At the PBEsol+DMFT level, Ni2Sc4ZnLi [#123] shows an electronic specific heat coefficient Cel/T of 14.656 mJ/(mol K²).

At the PBEsol+DMFT level, CoTi2 [#139] (at 8 gigapascals) shows an electronic specific heat coefficient Cel/T of 8.772 mJ/(mol K²). When CoTi2 (Fd-3m) is measured, the Sommerfeld coefficient is 5.85 mJ/(mol K²) (by heat capacity, on a single crystal).

At the PBEsol+DMFT level, Sc2ZnPd [Fm-3m] shows an electronic specific heat coefficient Cel/T of 5.636 mJ/(mol K²).

At the PBEsol+DMFT level, Ni4Pt [#139] shows an electronic specific heat coefficient Cel/T of 72.90 mJ/(mol K²).

According to PBEsol+DMFT, CrTa3Zr2 [#166] (uniaxial strain ∥ [1-100]: -1.2%) has an electronic specific heat coefficient Cel/T of 27.504 mJ/(mol K²).

According to PBEsol+DMFT, Al4Cr [#229] has an electronic specific heat coefficient Cel/T of 0.320 mJ/(mol K²).

According to PBEsol+DMFT, TaNi3 [Pm-3m] (on the lattice of TaRh3) has an electronic specific heat coefficient Cel/T of 43.64 mJ/(mol K²).

At the PBEsol+DMFT level, the (010) surface of FeAuSb4 [P21/c] (6.4 Å film) shows an electronic specific heat coefficient Cel/T of 18.264 mJ/(mol K²).

At the PBEsol+DMFT level, Cu3Ni [#221] shows an electronic specific heat coefficient Cel/T of 5.796 mJ/(mol K²).

At the PBEsol+DMFT level, a (100) slab of PtCo2Rh (roughly 7 Å in thickness, outermost Co sites occupied by Al) shows an electronic specific heat coefficient Cel/T of 41.84 mJ/(mol K²).

According to PBEsol+DMFT, C11b PdTi2 has an electronic specific heat coefficient Cel/T of 5.064 mJ/(mol K²).

According to PBEsol+DMFT, GaNiCoTa [#111] has an electronic specific heat coefficient Cel/T of 14.824 mJ/(mol K²).

At the PBEsol+DMFT level, FeLaMg2Ba [#123] (ε_biax = -1% in the (001) plane) shows an electronic specific heat coefficient Cel/T of 13.115 mJ/(mol K²).

According to PBEsol+DMFT, chromium (Cr) [#229] has an electronic specific heat coefficient Cel/T of 1.907 mJ/(mol K²). When it is measured, the Sommerfeld coefficient is 1.4 mJ/(mol K²) (bcc).

According to PBEsol+DMFT, NbZrI6 [#162] (remark: doubtful: the result may owe much to the strain of another method's geometry) has an electronic specific heat coefficient Cel/T of 65.968 mJ/(mol K²).

At the PBEsol+DMFT level, MoW3Cr2Pd2N2 [Fmmm] shows an electronic specific heat coefficient Cel/T of 31.71 mJ/(mol K²).